[r²SCAN] type-II clathrate Ge (space group Fd-3m): electron Frohlich coupling = 0.001, electron polaron binding = 0.020 meV, electron polaron mass = 0.19 m_e, hole Frohlich coupling = 0.002, hole polaron binding = 0.031 meV, hole polaron mass = 0.38 m_e
[r²SCAN] Zn16CuSc2 (space group R3m): states at the Fermi level per eV per atom of its element (Sc 3d) = 1.02, states at the Fermi level per eV per atom of its element (Cu 3d) = 0.065, states at the Fermi level per eV per atom of its element (Zn 3d) = 0.006
[HSE06] AlYSe3 (space group Pm): calculated band gap = 2.5 eV
[r²SCAN] PbSr2O4 (space group Pbam), absolute temperature 300 K: frequency below which heat is carried in 100 nm grains (50%) = 74 cm-1, frequency below which heat is carried in 100 nm grains (90%) = 176 cm-1
[HSE06 + SOC] Zn0.9375Mg0.0625S0.6875Te0.3125/Ge, pseudomorphic on Ge(110) (remark: this method failed a lab check: barrier for electrons): electron barrier from the first layer into the second = -0.105 eV
[PBEsol] Cu6Ba3SiGe2 (space group C2/m), (001) biaxial strain, ε_∥ = +2.25%, ε_⊥ = 0 (remark: doubtful): energy relative to the unstrained cell = 12.68 meV/atom
[r²SCAN] Ni3Y4Ge8 (space group Pmm2): mean interband ε2 from 800 to 2500 nm = 25
[r²SCAN+rVV10 with HSE06 band edges] CdI2-type ZrSe2, Zr monovacancy: zero phonon line (electron capture at charge -1) = 0.59 eV, relaxation energy (electron capture at charge -1) = 0.19 eV, emission peak if radiative (electron capture at charge -1) = 0.40 eV, emission width at 300 K (electron capture at charge -1) = 0.23 eV
[r²SCAN+rVV10] C18H24O2 (space group P-1): distance to the next valence band = 0.95 eV
[r²SCAN] Co8FeBaSi4 (space group I4/mcm): formation energy = -0.2 eV per atom
[r²SCAN] WAl2O6 (space group P-31m), absolute temperature 600 K: cubic forces at classical thermal displacements percent of harmonic = 16, four phonon percent of heat carrying phonons scattering = 5, tunnelling percent of conductivity = 7
[r²SCAN] Ru3CrTa4 (space group P4/mmm): interband ε2 (0.5 eV) = 67, interband ε2 (0.75 eV) = 40, interband ε2 (1 eV) = 28, interband ε2 (1.25 eV) = 28, interband ε2 (1.5 eV) = 28, interband ε2 (2 eV) = 26
[r²SCAN] Ag4Mg2Sr3 (space group C2/m): permittivity at 633 nm (ε1) = -13, permittivity at 633 nm (ε2) = 11
[r²SCAN+rVV10] Nb6LiCl19 (space group Pmma): formation energy = -1.7 eV per atom
[PBEsol] SnCa2 (space group Fm-3m), at the lattice parameters of Ca2Ge (remark: without LO-TO splitting): highest zone-center phonon frequency = 207 cm⁻¹
[HSE06] C0.933Sn0.067 (space group Fd-3m), random mixed crystal (remark: Its mixing energy is beyond any such alloy's, so the calculation probably failed): calculated band gap with spin-orbit coupling = 3.23 eV
[r²SCAN] MoZrSb4 (space group Cm): plasma frequency = 0.47 eV, rms Fermi velocity = 2.27 ×10⁵ m/s, resistivity times mean free path = 563 ×10⁻¹⁶ Ω m², lowest plasma frequency = 0.31 eV, highest plasma frequency = 0.65 eV, resistivity times mean free path along best axis = 325 ×10⁻¹⁶ Ω m²
[r²SCAN + SOC] Sr3BN3 (space group P4/mmm), hole transport (remark: The undoped crystal's own electrons and holes change the coefficient by 10 μV/K or more up to 10¹⁸ per cm³ at 900 K, and the second set's often at heavier doping and lower temperature too. Those values hang on the gap, and on giving electrons and holes the same relaxation time. r2SCAN usually makes a gap too narrow. HSE06 gives these bands a gap of 1.30 eV): highest power factor over relaxation time (300 K) = 11 ×10¹⁰ W/(m K² s), highest power factor over relaxation time (600 K) = 24 ×10¹⁰ W/(m K² s), highest power factor over relaxation time (900 K) = 35 ×10¹⁰ W/(m K² s)
[r²SCAN + SOC] ordered HgTe0.75Se0.25 (space group Pmn2_1) (remark: The undoped crystal's own electrons and holes change the coefficient by 10 μV/K or more up to 10¹⁹ per cm³ at 300 K, up to 10²⁰ at 600 K and up to 10²⁰ at 900 K, and the second set's often at heavier doping and lower temperature too. Those values, of which some even have their sign reversed, hang on the gap, and on giving electrons and holes the same relaxation time. r2SCAN usually makes a gap too narrow. HSE06 gives these bands no gap): undoped conductivity over relaxation time (c, 300 K) = 0.50 ×10¹⁸ per Ω m s, undoped conductivity over relaxation time (c, 600 K) = 1.7 ×10¹⁸ per Ω m s, undoped conductivity over relaxation time (c, 900 K) = 3.2 ×10¹⁸ per Ω m s
[r²SCAN + SOC] NaCl-type ErAs, hole transport (remark: The undoped crystal's own electrons and holes change the coefficient by 10 μV/K or more up to 10²⁰ per cm³ at 300 K, up to 10²¹ at 600 K and up to 10²¹ at 900 K, and the second set's often at heavier doping and lower temperature too. Those values, of which some even have their sign reversed, hang on the overlap, and on giving electrons and holes the same relaxation time. r2SCAN can close a real gap. In the DFT code and without spin-orbit coupling, HSE06 gives these bands no gap): Seebeck coefficient at 300 K (doping 1e+18 per cm³) = -7 μV/K, Seebeck coefficient at 300 K (doping 1e+19 per cm³) = -7 μV/K, Seebeck coefficient at 300 K (doping 1e+20 per cm³) = -6 μV/K, Seebeck coefficient at 300 K (doping 1e+21 per cm³) = 10 μV/K
[r²SCAN with HSE06 band edges] CaSrNF (space group R3m), Sr-on-Ca antisite defect, growth conditions giving the lowest defect formation energy: formation energy with Fermi level at valence band top (charge 0) = -0.02 eV, formation energy with Fermi level at valence band top (charge -1) = 3.01 eV, formation energy with Fermi level at valence band top (charge -2) = 5.86 eV
[r²SCAN+rVV10] ZrMg2N2 (space group P-3m1): electrons per atom (filled shells, Zr 4d) = 2.3, band centre from the Fermi level (filled shells, Zr 4d) = -4.93 eV, electrons per atom (filled shells, N 2p) = 4.5, band centre from the Fermi level (filled shells, N 2p) = -4.58 eV
[r²SCAN's bands fitted to HSE06's (with spin-orbit coupling)] SnZnHgTe4 (space group P-42_1m), temperature: 600, bands: hse06, carriers: electrons, doping: 19: band gap of the bands used, in HSE06 with spin-orbit coupling = 0.85 eV
[r²SCAN+rVV10] mattagamite (CoTe2): volume = 22 Å³ per atom [experiment: volume = 21.60 Å³/atom (diffraction)]